Within vdW-DF-cx, Fe at the Au position in nickel gold sulfide Ni4AuS8 (F-43m, no. 216) (1 in 4) (remark: doubtful: it includes the strain energy of another functional's geometry) is found to have a substitution energy of -2.10 eV.
the nickel platinum telluride Ni2PtTe6 (C2/m, no. 12) was studied in r²SCAN+rVV10, where its imaginary part of the dielectric constant due to interband transitions at 3 eV equals 9.0 and its imaginary part of the dielectric constant due to interband transitions at 5 eV equals 6.0.
S2Se4Sn3 (P-3m1, no. 164) was studied in r²SCAN+rVV10, where its mass density equals 5.361 g/cm^3, its avg. NN distance r_NN equals 2.666 Å, its length of lattice vector a equals 3.771 Å, its c equals 18.52 Å and its ⟨d_NN⟩ (Sn site, 6-fold coordination) equals 2.666 Å.
the lanthanum tantalum oxide LaTaO4 (P21/c, no. 14) was studied in DFT-HSE06, where its calculated band-gap energy equals 4.28 eV.
Within r²SCAN+rVV10, C44H28LiN4 (P-1, no. 2) is found to have an effective mass of electrons of 16.00 m0.
MnRhPt14 intermetallic (Amm2, no. 38) was studied in DFT-r2SCAN, where its total magnetic moment per atom equals 0.00 Bohr magnetons per atom.
CaAg2Al2 intermetallic (I4/mmm, no. 139) was studied in DFT-r2SCAN, where its calculated band-gap energy equals 0.00 eV.
SrCa3Pt (Cmmm) was studied in DFT-r2SCAN, where its electric field gradient V_zz at Sr equals -0.52 ×10²¹ V/m², its η of the EFG at Sr equals 0.14, its Sr NQCC (absolute value) equals 3.83 MHz and its highest Sr NQR frequency equals 0.637 MHz.
Pnma BaCO3(001) on top of Fd-3m Si(110), lattice match 3 was studied in r²SCAN+rVV10 with HSE06 band edges, where its valence band offset E_v(film) − E_v(substrate) equals -0.945 eV and its conduction band offset E_c(film) − E_c(substrate) equals 4.20 eV.
a film of Pbam Y4C5(010) on Fm-3m Na2O(110) was studied in r²SCAN+rVV10, where its shortest film–substrate distance equals 2.03 Å and its interface dipole barrier equals 1.64 eV.
LaYAl2 intermetallic (Amm2, no. 38) was studied in vdW-DF-cx, where its calculated band-gap energy equals 0.00 eV.
Within r²SCAN+rVV10, the rubidium palladium molybdenum sulfide Rb2PdMoS4 (Fddd, no. 70) is found to have a hole effective mass along the a axis of 1.3 m0, a m*_h,∥c of 1.4 m0 and a hole effective mass along [010] of 3.5 m0.
Within DFT-r2SCAN, the potassium nickel oxide K4NiO4 (C2/m, no. 12) (spins ferromagnetic) is found to have a largest local magnetic moment (spin contribution) of 0.964 μ_B.
Within DFT-r2SCAN, CuN2P (I-42d, no. 122) is found to have an effective mass of electrons of 0.41 m0.
the sodium cadmium zinc fluoride NaCdZn2F7 (Imma, no. 74) was studied in DFT-HSE06, where its calculated band-gap energy equals 5.10 eV.
the calcium magnesium sulfide CaMgS2 (P3m1, no. 156) was studied in an estimate of Ce³⁺'s light (r²SCAN+U ΔSCF and a learned potential's force constants), where its estimated Stokes shift of the Ce³⁺ emission equals 0.18 eV and its estimated spectral width of each of the two luminescence bands of trivalent cerium at 300 K equals 169 meV.